[optB88-vdW] IrPt in R-3m, (10-11) slab, d_slab = 4.7 Å: work function = 5.5 eV
[r2SCAN] PdPt3Cu2 in P-3m1, (0001) slab, Pd-terminated, with Pt beneath: work function = 5.2 eV
[r²SCAN+rVV10] La2InBi5 in Cmmm, (010) slab, terminated by InBi2 (out of InBi3), with La beneath: work function = 4.3 eV
[r²SCAN+rVV10] Ti2CuSb3 in P-4m2, (001) slab: work function = 4.6 eV
[r²SCAN+rVV10] Li6Cu2ZnGe3 in Imm2, (100) slab: work function = 4.0 eV
[r²SCAN+rVV10] BaCdSb2 in I4/mmm, (105) slab, Sb-terminated, with Cd beneath: work function = 3.8 eV
[r2SCAN] NdCuGe2 in Cmcm, (001) slab, NdCuGe2-terminated, with NdCuGe2 beneath: work function = 3.9 eV
[r2SCAN] DyCuGe in P63mc, (10-12) slab, Cu-terminated, with Ge and 2 Dy beneath: work function = 3.5 eV
[r2SCAN] fcc Au, (211) slab: work function = 5.1 eV; vs expt.: Au (fcc, Fm-3m): work function 5.33 eV
[r2SCAN] TaCoB3 in Cmcm, (101) slab, spin polarization neglected: work function = 4.7 eV
[r2SCAN] MoRuNi, (010)-oriented slab, about 8 Å thick, orientation given in the ordered crystal's axes, with iridium in place of the outermost nickel: work function = 5.1 eV
[r2SCAN] ThP in Fm-3m, (100) slab: work function = 2.9 eV
[r2SCAN] La2NiRh2 in Cmce, (110) slab, LaRh-terminated, with LaRh beneath: work function = 2.8 eV
[r2SCAN] NdAgPb in P63mc, (10-10) slab, AgPb-terminated, with 2 Nd beneath: work function = 4.3 eV
[PBEsol] Hf4AuSnN2 in P-6m2, (11-20) slab, d_slab = 8.1 Å: work function = 3.6 eV
[r2SCAN] Ca3GeN3 in R-3, (01-12) slab, Ca-terminated, with N beneath: work function = 2.5 eV